Calculated properties

| compound | symmetry | case | method | remark | result | measured |
|---|---|---|---|---|---|---|
| tetragonal WAl2O6 | P4_2/mnm | temperature: 300 | r²SCAN | - | largest eigenvalue of κ_lat (r2SCAN, phonon BTE, T = 300 K) 14.71 W/m·K; lattice contribution to the thermal conductivity at 300 K (directional average, single isotope per element, r2SCAN + BTE) 14.23 W/m·K; four-phonon contribution to the total scattering rate of heat-carrying phonons at 300 K (BTE, r2SCAN) 3.1 %; Λ at κ_cum/κ_L = 0.5 (r2SCAN phonon BTE, 300 K) 60.0 nm; lattice thermal conductivity κ_a at 300 K from r2SCAN BTE calculations 14.71 W/m·K; κ_lat,b (300 K, BTE, r2SCAN) 14.71 W/m·K | - |
| trigonal Pt2GeS6 | P-31m | temperature: 300 | r2SCAN+rVV10 | - | largest eigenvalue of κ_lat (r2SCAN, phonon BTE, T = 300 K) 52.62 W/m·K; lattice contribution to the thermal conductivity at 300 K (directional average, single isotope per element, r2SCAN + BTE) 37.20 W/m·K; four-phonon contribution to the total scattering rate of heat-carrying phonons at 300 K (BTE, r2SCAN) 3.9 %; Λ at κ_cum/κ_L = 0.5 (r2SCAN phonon BTE, 300 K) 132.4 nm; lattice thermal conductivity κ_a at 300 K from r2SCAN BTE calculations 52.62 W/m·K; κ_lat,b (300 K, BTE, r2SCAN) 52.62 W/m·K | - |
| triclinic ZrCaGeO5 | P-1 | - | r²SCAN | - | largest eigenvalue of κ_lat (r2SCAN, phonon BTE, T = 300 K) 3.13 W/m·K | - |
| ZnGa12O19 | R-3 | temperature: 300 | r²SCAN | - | largest eigenvalue of κ_lat (r2SCAN, phonon BTE, T = 300 K) 7.28 W/m·K; lattice contribution to the thermal conductivity at 300 K (directional average, single isotope per element, r2SCAN + BTE) 7.05 W/m·K; four-phonon contribution to the total scattering rate of heat-carrying phonons at 300 K (BTE, r2SCAN) 14.6 %; Λ at κ_cum/κ_L = 0.5 (r2SCAN phonon BTE, 300 K) 64.2 nm; lattice thermal conductivity κ_a at 300 K from r2SCAN BTE calculations 6.89 W/m·K; κ_lat,b (300 K, BTE, r2SCAN) 6.89 W/m·K | - |
| orthorhombic SnS | Pnma | temperature: 300 | r2SCAN+rVV10 | - | largest eigenvalue of κ_lat (r2SCAN, phonon BTE, T = 300 K) 4.18 W/m·K; lattice contribution to the thermal conductivity at 300 K (directional average, single isotope per element, r2SCAN + BTE) 2.52 W/m·K; four-phonon contribution to the total scattering rate of heat-carrying phonons at 300 K (BTE, r2SCAN) 10.5 %; Λ at κ_cum/κ_L = 0.5 (r2SCAN phonon BTE, 300 K) 12.6 nm; lattice thermal conductivity κ_a at 300 K from r2SCAN BTE calculations 1.43 W/m·K; κ_lat,b (300 K, BTE, r2SCAN) 4.18 W/m·K | thermal conductivity = 1.23 W/(m K) (polycrystal, 295 K, less the electrons' part, laser flash) |
| orthorhombic Ga3NaN3H | Cmc2_1 | - | r²SCAN | - | largest eigenvalue of κ_lat (r2SCAN, phonon BTE, T = 300 K) 20.44 W/m·K | - |
| cubic Pt2CuSe4 | Fd-3m | temperature: 300 | r2SCAN+rVV10 | without scattering by electrons; metallic, and in good metals electrons carry most of the heat; the lattice part leaves out scattering by electrons, so may be too high | largest eigenvalue of κ_lat (r2SCAN, phonon BTE, T = 300 K) 7.19 W/m·K; lattice contribution to the thermal conductivity at 300 K (directional average, single isotope per element, r2SCAN + BTE) 7.28 W/m·K; lattice thermal conductivity κ_a at 300 K from r2SCAN BTE calculations 7.19 W/m·K; κ_lat,b (300 K, BTE, r2SCAN) 7.19 W/m·K; κ_ph ∥ c (300 K, BTE, r2SCAN) 7.19 W/m·K | - |
| AcCoC2 | P41 | temperature: 300 | r2SCAN+rVV10 | - | largest eigenvalue of κ_lat (r2SCAN, phonon BTE, T = 300 K) 11.36 W/m·K; lattice contribution to the thermal conductivity at 300 K (directional average, single isotope per element, r2SCAN + BTE) 10.72 W/m·K; four-phonon contribution to the total scattering rate of heat-carrying phonons at 300 K (BTE, r2SCAN) 2.4 %; Λ at κ_cum/κ_L = 0.5 (r2SCAN phonon BTE, 300 K) 75.5 nm; lattice thermal conductivity κ_a at 300 K from r2SCAN BTE calculations 11.36 W/m·K; κ_lat,b (300 K, BTE, r2SCAN) 11.36 W/m·K | - |
| monoclinic ordered CuTe0.5Se1.5 | Cc | - | r²SCAN | - | largest eigenvalue of κ_lat (r2SCAN, phonon BTE, T = 300 K) 1.12 W/m·K | - |
| monoclinic Nb3InO9 | P2_1 | - | r²SCAN | - | largest eigenvalue of κ_lat (r2SCAN, phonon BTE, T = 300 K) 2.10 W/m·K | - |
| triclinic BiSbO4 | P-1 | - | r²SCAN | - | largest eigenvalue of κ_lat (r2SCAN, phonon BTE, T = 300 K) 3.04 W/m·K | - |
| HgCd4Se5 | R3m | - | r2SCAN+rVV10 | - | largest eigenvalue of κ_lat (r2SCAN, phonon BTE, T = 300 K) 1.45 W/m·K | - |
| Lu2CrTh3O12 | P-42m | temperature: 300 | r²SCAN | - | largest eigenvalue of κ_lat (r2SCAN, phonon BTE, T = 300 K) 6.83 W/m·K; lattice contribution to the thermal conductivity at 300 K (directional average, single isotope per element, r2SCAN + BTE) 5.45 W/m·K; four-phonon contribution to the total scattering rate of heat-carrying phonons at 300 K (BTE, r2SCAN) 9.2 %; Λ at κ_cum/κ_L = 0.5 (r2SCAN phonon BTE, 300 K) 19.4 nm; lattice thermal conductivity κ_a at 300 K from r2SCAN BTE calculations 6.83 W/m·K; κ_lat,b (300 K, BTE, r2SCAN) 6.83 W/m·K | - |